C40 tantalum digermanide
functional: DFT-r2SCAN
mean atomic volume: 16.1 Å3/atom
experiment: volume 15.79 Å³/atom (diffraction)

Cc Cu2GeSe3(010) on P4mm BaTiO3(110)
functional: r2SCAN+rVV10 with HSE06 band edges
barrier height for holes going from Cu₂GeSe₃ to BaTiO₃: 3.06 eV
barrier height for electrons going from BaTiO₃ to Cu₂GeSe₃: 0.255 eV

Li₂HgO₂ (I4/mmm)
functional: DFT-r2SCAN
E_form: -1.36 eV/atom

Sr₃Hf₂TiO₉ (P-3m1)
functional: r2SCAN + spin-orbit coupling
valence-band spin splitting Δv: 0.00 meV
spin-splitting parameter α of the valence band: 0.00 eV Å
split-off gap in the conduction band: 0.090 eV
spin splitting of the conduction band: 0.00 meV
spin-splitting coefficient αCB: 0.00 eV Å

RbRa₂IO₆ (R-3)
functional: DFT-r2SCAN
O NQCC (absolute value): 8.21 MHz
highest nuclear quadrupole resonance frequency of oxygen: 2.46 MHz

pyrophanite (manganese titanate) (R-3)
functional: B3LYP
calculated minimum direct band gap: 3.91 eV

Gd3Mg3PtGe2 (P-62m)
functional: DFT-r2SCAN
average QTAIM charge of Gd: 1.43 e
average QTAIM charge of Mg: 1.46 e
average QTAIM charge of Pt: -3.82 e
average QTAIM charge of Ge: -2.42 e

RbCa₂O₆At (R-3)
functional: DFT-r2SCAN
ρ: 4.661 g cm⁻³
mean NN distance: 2.138 Å
cell parameter a: 6.207 Å
lattice parameter c: 15.11 Å
mean Ca-site bond distance (CN = 6): 2.400 Å